Computed values

According to r2SCAN+rVV10, MnGeTe2 [P4/nmm, No. 129] has a volume of 28.3 Å³/atom.

According to HSE06, quadruple perovskite LaMn3Cr4O12 has a largest atomic moment of 3.34 μB, a magnetisation of 0.00 T and a lead of parallel spins over the best other order of -9 meV per magnetic atom.

At the PET-OMat-S+D3(BJ) (machine-learned potential) level, a two-dimensional crystal of Janus SnSSe [P3m1, No. 156] (2 layers thick) shows a cleavage energy of 0.36 J/m2.

At the PBEsol level, ordered ZnS0.5Se0.5 [P3m1, No. 156] (-0.8% equibiaxial strain in (0001)) (remark: without LO-TO splitting) shows a highest zone-center phonon frequency of 307 cm-1.

At the PET-OMat-S (machine-learned potential) level, Ca2ZnN2 [I4/mmm] shows a formation energy of -0.76 eV/atom. Experiment gives Ca2ZnN2 (I4/mmm) a formation enthalpy of -379 kJ/mol (298 K, calorimetry).

According to SevenNet-l3i5+D3(BJ) (machine-learned potential), Ti2N2Se [Cmc21] has a lowest optical phonon at the zone centre (negative if imaginary) of 38.94 cm⁻¹.

At the r2SCAN+D4 level, RhOBr [Pmmn] shows a volume of 17.8 Å³/atom.

At the PET-OMATPES, in a cluster expansion on structures that the potential relaxed and DFT didn't level, herbertsmithite (Cu3Zn(OH)6Cl2) (pair: Cu Zn) (remark: or higher) shows a temperature of full disorder by a learned potential's cluster expansion of 4000 K.

At the r2SCAN level, RhIrAgCu [P3m1, No. 156] shows an elastic Debye temperature of 323.4 K.

At the the Bethe-Salpeter equation (on r2SCAN's bands) level, Cs2LiAl3F12 [P4332] shows a binding energy of the lowest singlet exciton by the Bethe-Salpeter equation of 1.224 eV, a total oscillator strength of the first bright exciton of 0.31 per nm³ and a best-polarised oscillator strength of the first bright exciton of 0.3 per nm³.

According to r2SCAN, wurtzite CrN [P63mc] has a largest atomic moment of 1.98 μB, a magnetisation of 0.00 T, a size of the spin polarisation at Fermi level of 0.0 % and a lead of parallel spins over the best other order of -15 meV per magnetic atom. As measured, CrN (phase not stated) has an ordered moment of 2.4 μB (for Cr, 77 K).

According to PBEsol, antifluorite rubidium selenide has a bulk modulus of 15 GPa.

At the r2SCAN level, HfSeS [R3m] shows a volume of 25.6 Å³/atom.

At the r2SCAN+rVV10 level, Mg5O4Te [P4/nmm] shows a shear modulus of 37 GPa and a Young's modulus of 91 GPa.

At the r2SCAN level, YAgSe2 [R-3m, No. 166] shows a volume of 24.1 Å³/atom.

At the linear response in PBEsol level, CaPtP [P-6m2, No. 187] shows an electron-phonon coupling λ of 0.59.

According to r2SCAN, Y2RuIn [P4/mmm] has a phonon-limited resistivity at 300 K of 19.3 μΩ cm.

According to PBE, Na5GaSe4 [P21/m, No. 11] has a density of 3.17 g/cm³, an energy above competing phases of -4 meV/atom and a cohesive energy of 2.86 eV/atom.

At the HSE06 level, K2Al2As2O7 [P63mc] shows a theoretical least direct gap of 5.83 eV.

According to r2SCAN, Na3Nb3O6(BO3)2 [P31m, No. 157] has a theoretical band gap of 3.22 eV.

At the r2SCAN level, lithium tetrahydroberyllate [Pc, No. 7] shows a static dielectric constant of 6.6.

At the r2SCAN level, HfW3Al2C2 [P3m1, No. 156] shows a formation energy of -0.22 eV/atom.

At the r2SCAN level, Cr3MoSe6 [R-3, No. 148] shows a largest atomic moment of 2.99 μB, a magnetisation of 0.00 T and a lead of parallel spins over the best other order of -16 meV per magnetic atom.

According to r2SCAN, IrReAs2Te2 [P21, No. 4] has an electronic permittivity of 21.96.

According to r2SCAN+rVV10, Bi2Sb4SeTe8 [Cm] (remark: doubtful) has a mean electron effective mass of 0.15 m_e.

At the GW (G₀W₀@PBE) level, hexagonal sodium phosphide [P63/mmc, No. 194] shows a theoretical band gap of 1.01 eV.

According to r2SCAN, TaMo3N4 [P-6m2, No. 187] has a volume of 10.2 Å³/atom.

According to r2SCAN+rVV10, CsThICl3F [Pnma, No. 62] has a formation energy of -2.65 eV/atom.

According to r2SCAN+rVV10, Mn3Cl8 [P2, No. 3] has an electrons' least distance to the next band, among the states near their edge of 0.30 eV and a holes' least distance to the next band, among the states near their edge of 0.11 eV.

According to r2SCAN, Pt2Be [I4/mmm, No. 139] has a density of 17.44 g/cm³, a cohesive energy of 5.64 eV/atom and a states at Fermi level of 0.33 per eV per atom.

At the r2SCAN level, Ni3Fe2Te2O12 [R3] shows a formation energy of -1.25 eV/atom.

At the r2SCAN level, SrPbTi2O6 [Imm2] shows a density of 6.59 g/cm³ and a cohesive energy of 6.09 eV/atom.